| crystal | space group | case | theory | remark | computed minimum vertical band gap [eV] | experiment |
|---|---|---|---|---|---|---|
| LiHfRhSn | F-43m | - | DFT (PBEsol) | - | 1.931 | - |
| B3 zinc(II) oxide | - | - | DFT-LDA | - | 0.686 | band gap 3.27 eV (zinc blende) |
| Ge6SSe2Te3 | C2/m | - | HSE06@PBE | - | 0.546 | - |
| C4H8I4Sn | P-421c | ε_biax = +1.5% in the (110) plane, all other strains zero | HSE06+D3 | - | 4.244 | - |
| CdGeIn2O5 | P3m1 | - | HSE06 hybrid DFT | - | 1.950 | - |
| BaHN | Pnma | - | SCAN+rVV10 | - | 1.888 | - |
| Na2ScBiSe2S2 | P2/m | - | rev-vdW-DF2 | - | 1.823 | - |
| InAl2PSb2 | P3m1 | (11-20) surface, 8.5 Å film | HSE06 hybrid DFT | - | 1.713 | - |
| SiSSe | C2/m | -4.5% (001) biaxial strain | r2SCAN meta-GGA | - | 2.936 | - |
| MgZn2O3 | I-4m2 | +1% (110) biaxial strain | r2SCAN meta-GGA | - | 1.901 | MgZn2O3 (alloy, P63mc): band gap 3.99 eV (film, optical transmission) |
| KBiTe2(11-20) surface | R-3m | 6.8 Å slab | HSE12 | - | 1.327 | - |
| Sc2GeO4 | R-3m | - | SCAN | - | 2.580 | - |
| GaSbSeTe2 | C2/m | - | HSE06+D3(BJ) | doubtful: it relaxed to a cell whose proportions differ from the given one's by over 8% | 0.325 | - |
| C34H28N4 | C2/m | under 6 GPa | DFT-LDA | - | 0.866 | - |
| rhombohedral bismuth(III) telluride | R-3m | -1.5% uniaxial strain parallel to [11-20] | rev-vdW-DF2 | - | 0.332 | unstrained Bi2Te3 (R-3m): smallest direct gap 0.18 eV |
| Na3IF2 | P-3m1 | - | r2SCAN meta-GGA | - | 1.814 | - |
| PNO | Cc | - | HSE06 hybrid DFT | - | 7.210 | - |
| YI3O9 | P21/c | - | revPBE0 | - | 5.282 | - |
| MgBeZnSe3 | P3m1 | +3.6% shear deformation between [1-100] and [0001] | HISS | - | 3.644 | - |
| delafossite copper scandium oxide | R-3m | - | GW (G0W0@PBE) | - | 3.488 | optical gap 3.88 eV (3-layer polytype, powder, UV-vis absorption spectra) |
| Ag3I2ClBr6 | C2/m | - | PBEsol0 | - | 2.010 | - |
| MgCN2 | R-3m | -0.5% biaxial strain in the (11-20) plane | HSE12s | - | 5.933 | - |
| C16H4Cl4N4 | P-1 | - | CAM-B3LYP+SOC | - | 4.998 | - |
| Mg2BrI3 | Pm | +1.5% uniaxial strain along [010] | DD-r²SCANH | - | 5.769 | - |
| SrLa2SnO6 | R3 | at the lattice parameters of CaLa2SnO6 | r²SCAN+D3(BJ) | - | 5.053 | - |
| Bi2Te2O7 | C2/m | +1% uniaxial strain along [100] | r2SCAN meta-GGA | - | 3.438 | - |
| Ag2CO3 | P21/m | - | HSEsol | - | 2.597 | - |
| B5P2As2Sb | Imm2 | - | HSE06 hybrid DFT | - | 1.295 | - |
| ordered Cd2Se0.5S0.5Po | I-4 | - | HSE06 hybrid DFT | - | 0.675 | - |
| C10H14O4Pd | P-1 | - | r²SCAN+rVV10+SOC | - | 2.456 | - |
| CaTiF6 | Fm-3m | +1% biaxial strain in the (001) plane | r2SCAN meta-GGA | - | 5.290 | - |
| CaSnSb2 | I-42d | - | PBEsol+D3(BJ) | - | 0.451 | - |